Simulation summary

formula & symmetry & system & theory & E$_{vac}$ − E$_{VBM}$ [eV] & experiment \\
\hline
Hg2ZnTe3 & Cc & (010) surface, ending in HgZnTe over Te, from the bulk band edges & r2SCAN+rVV10 & 5.15 & - \\
(001) YAgHfS$_4$ surface & Imma, No. 74 & Hf$_2$S$_4$ termination above Ag, from the bulk band edges & DFT-r2SCAN & 5.90 & - \\
Pt$_2$S$_3$Se & P2$_1$/m, No. 11 & freestanding sheet, thickness 1 layer & HSE06+D3 & 6.63 & - \\
(11-20) KLiTlSb surface & R3m, No. 160 & 7.1 Å thick film & DFT-r2SCAN & 3.58 & - \\
Cs2AgVS4 & Fddd & (011) surface & r2SCAN+rVV10 & 4.38 & - \\
(102) MgGa$_2$SiP$_4$ surface & I-42m, No. 121 & - & DFT-r2SCAN & 5.63 & - \\
(110) In$_2$MoO$_6$ surface & P4$_2$/mnm, No. 136 & O termination above 2 O, from the bulk band edges & DFT-r2SCAN & 7.53 & - \\
(001) R-Nb$_2$O$_5$ surface & C2/m, No. 12 & O termination above Nb, from the bulk band edges & DFT-HSE06 & 9.42 & Nb2O5 (phase not stated): surface ionisation energy = 7.79 eV \\
Hf2ZrN4 & Cmcm & (130) surface, ending in N over Zr, from the bulk band edges & DFT-HSE06 & 4.45 & - \\
(101) K$_2$Ba$_3$Fe$_8$Co$_2$As$_{10}$ surface & C2/m, No. 12 & - & DFT-r2SCAN & 3.75 & - \\
Zn$_{4}$KP$_{3}$ (11$\bar{2}$0) surface & R$\bar{3}$m, #166 & 4.0 Å thick film & r2SCAN+rVV10 & 4.41 & - \\
(100) zinc-blende CdS surface & F-43m, No. 216 & half a layer of Cd termination above S, from the bulk band edges & DFT-r2SCAN & 5.83 & CdS (P63mc): surface ionisation energy = 7.26 eV (photoemission) \\